Simulation summary

## Cs₃AgHg₂F₉ in P3̄m1
r2SCAN results
cell volume per atom: 18.6 Å^3/atom

## orthorhombic dicobalt phosphide
r2SCAN results
cell volume per atom: 10.6 Å^3/atom
expt.: volume = 10.92 Å³/atom (diffraction)

## CaPdPb in Pnma
r2SCAN results
cell volume per atom: 23.8 Å^3/atom
expt.: CaPdPb (P-62m): volume = 23.00 Å³/atom (diffraction)

## MgOs2O6 in R3
HSE06 results
cell volume per atom: 11.1 Å^3/atom

## Zr₂Co₂Li in Immm
r2SCAN results
cell volume per atom: 15.6 Å^3/atom

## PuMo2Si2C in P4/mmm
r2SCAN results
cell volume per atom: 15.6 Å^3/atom

## PdIrO₄ in P2/m
r2SCAN results
cell volume per atom: 10.7 Å^3/atom

## BaZnSnSe₄ in Ama2
r2SCAN results
cell volume per atom: 30.8 Å^3/atom

## V₂Pt₉Zn in P4/mmm
r2SCAN results
cell volume per atom: 14.8 Å^3/atom

## KPdF₃ in Pm3̄m
PBEsol results
cell volume per atom: 15.1 Å^3/atom

## Zr4NbN7 in C2/m
HSE06 results
cell volume per atom: 11.7 Å^3/atom

## aluminum diboride in P6/mmm
LDA results
cell volume per atom: 8.3 Å^3/atom